N2SbSc3 (P6_3/mmc, hexagonal) was studied in r²SCAN, where its N NQCC (absolute value) equals 0.133 MHz and its highest NQR transition frequency for N equals 0.100 MHz.
Within r²SCAN, O8Sr2Ti3 (Pmmn, orthorhombic) is found to have a bulk modulus of 123 GPa.
CuCoGeS4 (Imma) was studied in r²SCAN shifted to the HSE06 gap, where its calculated energy difference ΔE (absorption onset minus band gap) equals 0.18 eV, its threshold energy for direct absorption of 10 per micrometer equals 1.77 eV, its 589 nm absorption coefficient due to k-conserving transitions equals 24 per μm and its theoretical maximum power conversion efficiency of a 0.5 μm thick solar cell from direct absorption equals 23.8 %.
AsCdPSi (I2_12_12_1, orthorhombic) was studied in r²SCAN, where its r²SCAN bandgap excluding SOC equals 1.49 eV.
AlGa2Zn6 (P-1, triclinic) was studied in r²SCAN, where its worst-axis ρ0λ equals 9.66 ×10⁻¹⁶ Ω m².
Be2Te3Zn (Cc, monoclinic) (temperature: 300) was studied in GGA-PBEsol, where its κL along the c axis at 300 K from the phonon BTE with PBEsol equals 18.87 W/mK.
Within r²SCAN, BaFe2S3 (Pm, monoclinic) is found to have a shear modulus of elasticity of 19.9 GPa, an elastic modulus (E) of 51.4 GPa, a Poisson's ratio (μ) of 0.29, a volumetric mass density of 4.25 g/cm3, a bulk modulus of elasticity of 38.1 GPa and an A^U of 0.60.
a (10-14)-oriented CrF3 surface (R-3c, rhombohedral) (top layer half a layer of CrF, then F, from the bulk band edges) was studied in r²SCAN+U, where its conduction band minimum below the vacuum level equals 6.63 eV.
rock-salt LaSe (Fm-3m) was studied in r²SCAN, where its Tc (μ* = 0.10) equals 1.0 K and its Tc (μ* = 0.16) equals 0.23 K.
Within r²SCAN, Ag2LaPd4 (I4/mmm, tetragonal) is found to have an optical dielectric constant (real part, 633 nm) of 0.14 and an optical dielectric constant (imaginary part, 633 nm) of 17.
PbPt5Si (P4/mmm, tetragonal) was studied in r²SCAN, where its temperature coefficient of resistivity at 300 K equals 0.35 % per K, its ρ(77 K) equals 4.8 μΩ cm, its lowest 8 nm nanowire resistivity among the three axes at 300 K equals 37 μΩ cm, its current-weighted electron mean free path at 300 K equals 18 nm, its Drude relaxation time at 300 K equals 26 fs and its electron thermal conductivity ke at 300 K (WF law) equals 32 W/mK.
CaTiN2 (P4/nmm) was studied in r²SCAN shifted to the HSE06 gap, where its calculated energy difference ΔE (absorption onset minus band gap) equals 0.00 eV, its threshold energy for direct absorption of 10 per micrometer equals 3.43 eV, its 589 nm absorption coefficient due to k-conserving transitions equals 6.1 per μm and its theoretical maximum power conversion efficiency of a 0.5 μm thick solar cell from direct absorption equals 23.7 %.
Within GGA-PBEsol, LiNbPt2 (P4/mmm) (-1% biaxial strain in the (001) plane) is found to have an average volume per atom of 14.1 A^3/atom.
Cd vacancy in Ag2CdGeTeSe3 (Cm) (in the growth that favours it most) was studied in r²SCAN+rVV10 with HSE06 band edges, where its formation energy for EF in the middle of the band gap equals 1.00 eV.
HgSnSr (P6_3mc, hexagonal) was studied in PBEsol with spin–orbit coupling, where its resistivity ρa at T = 300 K equals 61 μΩ cm and its resistivity ρc at T = 300 K equals 130 μΩ cm.
BrC2N2Na (C2/m, monoclinic) was studied in PET-MAD-S 1.6 (machine-learned potential), where its min. optical phonon freq. at Γ (imag. as negative) equals -137.4 cm^-1.
La3PtSb (Pnma, orthorhombic) was studied in r²SCAN+rVV10, where its average Bader volume per La atom equals 26.3 Å³, its average Bader volume per Pt atom equals 36.5 Å³ and its average Bader volume per Sb atom equals 41.6 Å³.
In2S3 (Fddd, orthorhombic) was studied in r²SCAN, where its bulk modulus equals 51 GPa. As measured, In2S3 (I41/amd) has a bulk modulus of 63 GPa (powder, high-pressure X-ray diffraction).
Within r²SCAN+rVV10, Zr2Ru3In (P4/mmm) is found to have a ΔHf of -0.56 eV/atom.
Within mBEEF, L12 Ir3Ti (Pm-3m, cubic) is found to have an average DOS within approximately ±0.2 eV of the Fermi level of 0.639 states/eV per atom and an avg. Fermi velocity vF of 4.969 10⁵ m/s.
O8SnZr3 (P-43m, cubic) (at a temperature of 300 K) was studied in r²SCAN, where its phonon thermal conductivity (κph) equals 4.2 W/mK, its isotopically pure κph equals 4.2 W/mK, its lattice thermal conductivity at a grain size of 100 nm equals 3.7 W/mK, its phonon thermal diffusivity equals 1.5 mm²/s, its isochoric heat capacity Cv equals 2.78 MJ/(m³ K) and its heat-capacity-weighted anharmonic phonon linewidth as a percentage of frequency equals 3.5.
Within r²SCAN+rVV10, a (01-15)-oriented MgSb2Sn2 surface (R-3m, rhombohedral) is found to have an E_surf of 0.48 J/m^2.
Within r²SCAN, NaPtRbS2 (Cmc2_1, orthorhombic) is found to have a rubidium 4p occupation number per atom of 6.0, a centroid of the occupied Rb 4p PDOS (E_VBM = 0) of -11.02 eV, a platinum 5d occupation number per atom of 8.7, a centroid of the occupied Pt 5d PDOS (E_VBM = 0) of -2.75 eV, a sulfur 3p occupation number per atom of 4.9 and a centroid of the occupied S 3p PDOS (E_VBM = 0) of -2.99 eV.
GaSnSr (P6_3/mmc, hexagonal) was studied in HSE06 with spin–orbit coupling, where its relaxation-time-normalized electrical conductivity of the undoped crystal at 300 K equals 80 ×10¹⁸ per Ω m s, its relaxation-time-normalized electrical conductivity of the undoped crystal at 600 K equals 81 ×10¹⁸ per Ω m s and its relaxation-time-normalized electrical conductivity of the undoped crystal at 900 K equals 81 ×10¹⁸ per Ω m s.
Within r²SCAN+rVV10, AlLa6Te5 (C2/m, monoclinic) is found to have a PDOS(EF) of lanthanum 5d orbitals per eV per atom of La of 0.71, a PDOS(EF) of lanthanum 4f orbitals per eV per atom of La of 0.12, a PDOS(EF) of aluminum 3p orbitals per eV per atom of Al of 0.29, a PDOS(EF) of tellurium 5s orbitals per eV per atom of Te of 0.003 and a PDOS(EF) of tellurium 5p orbitals per eV per atom of Te of 0.067.
half-Heusler FeTeZr was studied in r²SCAN, where its high-frequency dielectric constant equals 18.6, its lattice contribution to the permittivity ε_latt equals 15.4, its RI equals 4.31, its optical anisotropy Δn equals 0.000, its electronic zero-frequency reflectivity R(0) equals 0.389 and its electronic contribution to the polarizability equals 11.3 Å³ per formula unit.
Within GGA-PBEsol, CaAgAs (P63mc) is found to have a shear modulus (VRH average) of 33.43 GPa, an aggregate Young's modulus Y (VRH) of 84.57 GPa, an elastic stiffness constant C11 of 137.2 GPa, an elastic stiffness constant C12 of 66.48 GPa, an elastic stiffness constant C13 of 35.84 GPa and an elastic stiffness constant C33 of 57.76 GPa.
Within PBE0, Si-site Mg next to a F interstitial defect in α-quartz O2Si (P3_221, trigonal) (remark: Mg_Si–F_i can rearrange into a lower defect; F_i can rearrange into a lower defect) is found to have an Eb for (Mg_Si–F_i)^{2-} formed from Mg_Si^{-} + F_i^{-} (energy released on pairing) of 0.38 eV.
COSe (R3m, rhombohedral) (same cell size and shape as COS) was studied in HSE06+D3, where its calculated energy gap equals 5.08 eV.
The (10-10) surface of K2IrF6 (P-3m1) (ending in KF over 2 F) was studied in r²SCAN, where its calculated surface gap equals 0.55 eV.
Within r²SCAN, Al3CuHf3IrRh (P-6, hexagonal) is found to have an interband imaginary permittivity ε″ at 0.5 eV of 10, an interband imaginary permittivity ε″ at 0.75 eV of 20, an interband imaginary permittivity ε″ at 1 eV of 40, an interband imaginary permittivity ε″ at 1.25 eV of 45, an interband imaginary permittivity ε″ at 1.5 eV of 33 and an interband imaginary permittivity ε″ at 2 eV of 23.
Within r²SCAN, Fe14GeTi (Cmmm, orthorhombic) is found to have an average volume per atom of 12.0 A^3/atom.